First-principles data

## Cd2Ru3O8 (C2/m)
GGA-PBEsol results
min. optical phonon freq. at Γ (imag. as negative): 86.70 cm⁻¹

## tetragonal cupric oxide (No. 131)
optB88-vdW results
volume per atom: 11.1 Å³/atom
lab value: CuO (C2/c): volume = 10.13 Å³/atom (diffraction)

## Ba4SnP (C2/c)
r²SCAN results
E above hull: 68 meV atom⁻¹
energy of cohesion: 3.30 eV atom⁻¹
calculated density: 4.08 g cm⁻³
ΔH_f (incl. SOC): -0.837 eV atom⁻¹

## tetragonal barium calcium tungstate (No. 87), V_O, crystallographic site 4e, x/a = 0, y/b = 0, z/c = 0.27
r2SCAN with HSE06 band edges results
remark: further charges may be stable
(+2/+1) thermodynamic transition level above the valence band edge: 3.47 eV
(+2/+1) thermodynamic transition level below the conduction band edge: 0.85 eV

## monoclinic La4Al13 (No. 12)
r²SCAN results
average volume of lanthanum atoms by Bader partitioning: 24.3 Å3
average volume of aluminum atoms by Bader partitioning: 21.4 Å3

## triclinic C13H14O3S (No. 2)
r2SCAN+rVV10 results
n-type DOS effective mass: 4.3 m_0
effective conduction band density of states (300 K): 2.3e+20 cm^-3
energy separation to the next conduction band: 0.26 eV
m_h: 24 m_0
valence-band density-of-states effective mass: 15 m_0
effective density of states at the valence band edge at 300 K: 1.4e+21 cm^-3

## Ca3NiTiO6 (R-3c), on the lattice of Ca3NiMnO6
HSE results
magnetic moment per atom: 0.18 Bohr magnetons per atom

## rhombohedral TlSrF3 (No. 161)
r2SCAN shifted to the HSE06 gap results
long-wavelength limit of the optical refractive index n_∞: 1.66
ε_∞: 2.75
real part of the complex refractive index at 589 nm: 1.69
long-wavelength refractive-index anisotropy: 0.010
589 nm birefringence: 0.012
constringence: 34

## orthorhombic NbWV2Si4 (No. 25)
HISS results
calculated E_g: 0.00 eV

## monoclinic SnNTe (No. 14)
r2SCAN+rVV10 results
E above hull: 77 meV atom⁻¹
energy of cohesion: 3.72 eV atom⁻¹
calculated density: 4.48 g cm⁻³
ΔH_f (incl. SOC): -0.118 eV atom⁻¹

## orthorhombic YNiHfN3 (No. 44)
r²SCAN results
magnetic moment per atom: 0.00 Bohr magnetons per atom

## cubic AgCr4AlS8 (No. 216), neutral Ag_i, simulation box of 28 atoms
r²SCAN results
remark: not the ground state
maximum host-atom displacement: 1.589 angstrom

## Ca4GeP (P4/mmm)
r²SCAN results
remark: metallic, and in good metals electrons carry most of the heat
electronic heat conductivity λ_e at 300 K by the Wiedemann–Franz–Lorenz law: 13 W m⁻¹ K⁻¹
bulk-to-shear modulus ratio: 1.56
longitudinal sound velocity v_L: 5.58 km s⁻¹
shear wave velocity: 3.28 km s⁻¹
Debye-averaged speed of sound: 3.63 km s⁻¹
T_D: 354 K
κ_L,min: 0.72 W m⁻¹ K⁻¹

## SrRh2Sb2 (P3221)
LDA results
calculated E_g: 0.00 eV

## MgAu2Ga2 (P63/mmc)
r²SCAN results
DOS at the Fermi level (SOC included): 0.38 per eV per atom

## rhombohedral Mg2Pt3Ga (No. 166)
r²SCAN results
magnitude of e²qQ/h at the Ga site: 46.1 MHz
highest NQR transition frequency for Ga: 23.1 MHz

## rhombohedral SrMg3(CO3)4 (No. 155)
r²SCAN results
largest electro-optic tensor element r_ij: 1.78 pm/V
maximum electro-optic figure of merit n³r: 7.81 pm/V
largest n³r divided by the dielectric constant along the field: 1.00 pm/V

## tetragonal Tl2GeBrCl3 (No. 107)
r2SCAN+rVV10 results
bromine 4p occupation number per atom: 5.4
occupied Br 4p band centre relative to the VBM: -2.86 eV
chlorine 3p occupation number per atom: 5.4
occupied Cl 3p band centre relative to the VBM: -3.99 eV

## KMnF4·H2O (C2/c)
r2SCAN+U results
CBM effective mass: 23.00 m_0

## HoTaO4 (C2/c), Mg on Ho's site, in the growth that favours it most
r2SCAN with HSE06 band edges results
formation energy at the VBM for charge state -1: 3.31 eV

## monoclinic AgSbOS (No. 4)
r²SCAN results
silver 4d occupation number per atom: 9.8
occupied Ag 4d band centre relative to the VBM: -4.20 eV
antimony 5s occupation number per atom: 1.6
occupied Sb 5s band centre relative to the VBM: -8.26 eV
antimony 5p occupation number per atom: 1.7
occupied Sb 5p band centre relative to the VBM: -4.77 eV

## rhombohedral calcium nitride (No. 167), La_Ca
HSE results
remark: further charges may be stable
(+1/0) thermodynamic transition level above the valence band edge: 1.70 eV
(+1/0) thermodynamic transition level below the conduction band edge: 0.02 eV

## γ-MoNi3, temp. 300 K
r²SCAN results
median free path of the heat carriers: 15 nm
median group velocity of heat-carrying phonons: 2.6 km s⁻¹
median lifetime of heat-carrying phonons: 7.0 ps

## tetragonal Lu2OCl4 (No. 86)
r²SCAN results
magnetic moment per atom: 0.00 Bohr magnetons per atom

## orthorhombic Sc2InN (001) (No. 63), film thickness 11.2 Å
r²SCAN results
D(E) averaged from about 0.2 eV below to about 0.2 eV above E_F: 0.552 states/eV per atom

## TiPt4Al3 (Pmma)
r²SCAN results
E_form: -1.01 eV atom⁻¹

## tetragonal Zr4NiSn (No. 124)
r²SCAN results
magnitude of e²qQ/h at the Ni site: 16.5 MHz
highest NQR transition frequency for Ni: 8.26 MHz
principal EFG component V_zz at the Sn site: 18.1 ×10²¹ V/m²
η_Q(Sn): 0.00

## orthorhombic MnFeB (No. 62)
r²SCAN results
closest Fe–B contact distance: 2.07 angstrom
closest Mn–B contact distance: 2.24 angstrom

## rhombohedral Sr3RhO6 (No. 148)
r2SCAN with spin–orbit coupling results
magnetocrystalline anisotropy constant: 0.62 MJ/m³
magnetocrystalline anisotropy (MCA): 0.61 meV per magnetic atom

## monoclinic HgZn4SeTe4 (No. 8)
Stillinger-Weber (force field) results
remark: without LO-TO splitting
highest phonon wavenumber at q = 0 (without LO–TO splitting): 304 cm⁻¹

## BaTb2Se4 (Pnma)
Meep, on r2SCAN with the gap of HSE06 results
extinction ratio of the wire grid at 365 nm: 5.0 dB
wire grid polarizer transmission (365 nm): 89 %

## tetragonal AgMn2GaTe4 (No. 121)
PBEsol+DMFT results
remark: not the ground state
calculated E_g: 1.27 eV